Simulation summary

PdTbGe₂ (Immm)
functional: DFT (r2SCAN)
bulk elastic modulus: 111 GPa

Au₃Ca₂ (Immm)
functional: DFT (r2SCAN)
bulk elastic modulus: 68 GPa

SnPbSi2O8 (P2/m)
functional: DFT (PBEsol)
bulk elastic modulus: 220 GPa

K₅RbSi₆B₁₈ (P3m1)
functional: DFT (r2SCAN)
bulk elastic modulus: 98 GPa

CaGeO3 perovskite (Pnma)
functional: r2SCAN, Reuss's bound at 300 K
bulk elastic modulus: 189 GPa
expt.: bulk modulus 194 GPa (orthorhombic perovskite, single crystal, high-pressure single-crystal X-ray diffraction)

Zn₂Eu₂P₃ (C2/m)
functional: r2SCAN+rVV10
bulk elastic modulus: 70 GPa

NiCuH₃ (Pm-3m)
functional: hybrid DFT (HSE06)
bulk elastic modulus: 131 GPa

Zn₃Au₂IrY₃ (P-62m)
functional: DFT (r2SCAN)
bulk elastic modulus: 97 GPa

NiCuAl2 (P4/mmm)
functional: DFT (PBEsol)
bulk elastic modulus: 154 GPa

copper(II) pyroarsenate (Cu₂As₂O₇) (C2/m)
functional: DFT (r2SCAN)
bulk elastic modulus: 85 GPa

Fe₅YB₂ (Immm)
functional: DFT (r2SCAN)
bulk elastic modulus: 169 GPa

IrSr₂O₅ (Pnma)
functional: DFT (r2SCAN)
bulk elastic modulus: 100 GPa

magnesium ferrite (MgFe₂O₄) (Imma)
functional: r2SCAN+D3
remark: D3 may have made this false
bulk elastic modulus: 186 GPa
expt.: MgFe2O4 (alloy, Fd-3m): bulk modulus 176.3 GPa (ultrasonics at 300 MPa)

Cu₄Co (R-3m)
functional: MEAM (force field)
bulk elastic modulus: 161 GPa

Mn₇Si₃O₁₄ (P2₁)
functional: DFT (r2SCAN)
bulk elastic modulus: 119 GPa

SnRhEr (P-62m)
functional: DFT (r2SCAN)
bulk elastic modulus: 121 GPa

CrTa3S6 (P6322)
functional: DFT (r2SCAN)
bulk elastic modulus: 92 GPa

ZnEu₂Sr (P4/mmm)
functional: r2SCAN+rVV10
bulk elastic modulus: 21 GPa

aluminium phosphate (AlPO₄) (I-4)
functional: DFT (r2SCAN)
bulk elastic modulus: 21 GPa
expt.: AlPO4 (phase not stated): bulk modulus 36 GPa

PbBrF (P4/nmm)
functional: HSE06+D3, Reuss's bound, as under hydrostatic pressure
bulk elastic modulus: 49 GPa

GaCu₂Sc₃ (P-3m1)
functional: DFT (r2SCAN)
bulk elastic modulus: 93 GPa

ZnCo₄Ti₅ (P4/mmm)
functional: DFT (r2SCAN)
bulk elastic modulus: 151 GPa

hcp osmium
functional: r2SCAN+D4
bulk elastic modulus: 437 GPa
expt.: bulk modulus 395 GPa (hcp)

In₂Y (Cmmm)
functional: DFT (r2SCAN)
bulk elastic modulus: 60 GPa